Calculated properties

Compound; Space group; Case; Theory; Remark; Result; experimental value
Zr3Cu2Si4; C2/m; -; r²SCAN; -; "absorption cross section per unit volume of a small sphere in water from 400 to 700 nm 13 μm²/μm³; absorption cross section per unit volume of a small sphere in water from 700 to 1350 nm 5.0 μm²/μm³"; -
disilicon dinitride oxide; -; vacancy-mediated C diffusion on the N sublattice, orthorhombic, q = 0; RPA+ on HSE06's orbitals; this method missed its lab check; activation energy for migration along [0 0 1] 5.67 eV; -
Ca2Au3In4; Pnma; -; r²SCAN; -; ρλ product along the least favorable axis 31.5 ×10⁻¹⁶ Ω m²; -
HZO; Pc; Hf vacancy paired with a H interstitial defect, ordered alloy phase; HSE06; the host may rearrange around v_Hf–H_i(+1); defect magnetic moment μ in the q = +1 state 0 μB; -
C16H26FeSe2Si2; P-1; -; r2SCAN + SOC; -; "SOC-induced valence-band spin splitting 0.00 meV; valence-band spin-splitting strength α_v 0.00 eV Å; CB spin splitting 0.00 meV; conduction-band spin-splitting constant α 0.00 eV Å"; -
CrFe2Pd6; Fmmm; -; r²SCAN; -; g(E_F) 0.60 per eV per atom; -
RhPtAs; P-62m; -; r²SCAN; -; net spin moment 0.0 μB/atom; -
Zr8C4N3; C2/m; -; r²SCAN; -; "density ρ 6.73 g cm⁻³; E_hull (compound itself excluded from the hull) 21 meV per atom; E_coh 7.41 eV atom⁻¹; density of states at the Fermi level 0.24 per eV per atom"; -
PdPt2F9; C2; -; r2SCAN and PBEsol+U; -; "elastic stiffness constant C44 6.8 GPa; elastic stiffness constant C55 42.6 GPa; elastic stiffness constant C66 16.2 GPa; elastic stiffness constant C15 22.4 GPa; elastic stiffness constant C25 -8.3 GPa; elastic stiffness constant C35 9.0 GPa"; -
Rb2CuVS4; Fddd; -; r2SCAN+rVV10; -; "first moment of the normalized rubidium partial phonon density of states 74 cm^-1; first moment of the normalized copper partial phonon density of states 142 cm^-1; first moment of the normalized vanadium partial phonon density of states 319 cm^-1; first moment of the normalized sulfur partial phonon density of states 237 cm^-1"; -
Y4Zr3O12; P1; (12-3) surface, ending in Y4Zr3O12 over Y4Zr3O12; r²SCAN; -; "surface energy γ̄ (mean of top and bottom surfaces) 1.36 J/m2; position of filled surface states above the valence band edge 0.71 eV; depth of empty surface states below the conduction band minimum 0.37 eV; average of the principal surface stresses (mean of both faces, tension positive) 1.3 N/m"; -
Mg3Hf5; Pmm2; -; r²SCAN; -; "mean atoms-in-molecules (AIM) charge on Mg 1.20 e; mean atoms-in-molecules (AIM) charge on Hf -0.69 e"; -
LaCu2In4; Pnma; -; r²SCAN; -; formation enthalpy -0.3 eV atom⁻¹; -
baddeleyite-type hafnia; -; S on the O site paired with a Li interstitial defect; HSE06; "some electrons of S_O–Li_i(0) may be the host's own; a level of S_O–Li_i may be missing"; defect magnetic moment μ in the q = 0 state 1 μB; -
CeVAsO; P4/nmm; -; r²SCAN; -; "closest Ce–O contact distance 2.32 Å; closest V–As contact distance 2.53 Å"; -
Cs3PaTe4; Cmmm; -; r2SCAN+rVV10; -; "formation energy relative to the convex hull 49 meV per atom; E_coh 3.60 eV atom⁻¹; density ρ 5.09 g cm⁻³; formation energy per atom including spin-orbit coupling -1.210 eV atom⁻¹"; -
Ba11Sb10; Immm; -; r2SCAN+rVV10; -; "elastic stiffness constant C44 19.4 GPa; elastic stiffness constant C55 16.0 GPa; elastic stiffness constant C66 21.4 GPa"; -
SnV6O12(0001) surface; R-3; -; r²SCAN; -; WF 5.0 eV; -
TbUSe4; C2/m; -; r2SCAN+rVV10; -; "DOS effective mass m*_DOS (holes) 1.9 mₑ; effective DOS N_v (T = 300 K) 6.5e+19 cm^-3; energy separation to the next valence band of the same spin 0.09 eV"; -
Ce3Al; P63/mmc; -; PBE0; -; formation enthalpy -0.3 eV atom⁻¹; formation enthalpy = -110 kJ/mol (at 300 K, by direct isoperibol calorimetry)
Zr6P5; C2/m; -; r²SCAN; -; ρλ product along the least favorable axis 26.5 ×10⁻¹⁶ Ω m²; -
Au2AgSn; P4/mmm; -; r2SCAN+rVV10; -; atomic volume 19 Å3/atom; -
PCl5; P4/n; -; r2SCAN+rVV10; -; "m_e* (DOS) 4.2 mₑ; conduction-band effective DOS at room temperature 2.2e+20 cm^-3; energy separation to the next conduction band 0.00 eV; hole effective mass m_h* 4.9 mₑ; DOS effective mass m*_DOS (holes) 5.5 mₑ; effective DOS N_v (T = 300 K) 3.2e+20 cm^-3"; -
KTlAg2I4; I222; -; r2SCAN+rVV10; -; "3p orbital population per K atom (occupied states) 6.0; normalized first moment of the occupied K 3p projected density of states about the VBM -13.53 eV; 6s orbital population per Tl atom (occupied states) 2.0; normalized first moment of the occupied Tl 6s projected density of states about the VBM -4.49 eV; 6p orbital population per Tl atom (occupied states) 1.0; 4d orbital population per Ag atom (occupied states) 9.9"; -
B2 YCd; Pm-3m; -; r²SCAN; -; K_0 62 GPa; -
MgCd3Te4; P-43m; -; r2SCAN+rVV10; -; "Pugh's ratio B/G 3.12; compressional wave velocity 3.35 km/s; transverse acoustic velocity 1.59 km/s; average sound velocity 1.79 km/s; θ_Debye 164 K; minimum phonon thermal conductivity 0.34 W m⁻¹ K⁻¹"; -
La3CmO4Cl4; Pmm2; -; HSE06; -; calculated E_gap 5.6 eV; -
Sc2GaSn3; -; film, in (001) orientation,, ≈8-Å-thick layer with the outermost Sn substituted by Al, indices in the ordered crystal's lattice basis; r²SCAN; -; calculated E_gap 0.0 eV; -
Ir4Si5; P21/m; -; r²SCAN; -; "ħω_p 3.5 eV; rms Fermi velocity 0.71 ×10⁶ m/s; total DOS at the Fermi level (both spins) 0.14 per eV per atom; electron–phonon coupling constant λ 0.31; transport EPC parameter 0.36; λ_tr-weighted median phonon energy 11 meV"; -
Pd7In3; C2/m; neutral antisite Pd on the In sublattice (next to 12 Pd), supercell of 30 atoms; MS1; -; average DOS within approximately ±0.4 eV of the Fermi level 0.530 states/eV per atom; -
MnFeTi2O6; P1; -; r2SCAN+U; -; "T_N 27 K; magnetic transition temperature (MFA) 72 K; asymptotic Curie temperature -35 K; magnon band width 11 meV; fastest spin-wave speed 2.5 km/s"; -
Sc2CBr2; P-3m1; -; r2SCAN+rVV10; -; "electron effective mass in the ab plane 0.44 mₑ; electron effective mass m_e* along the c direction 4.0 mₑ"; -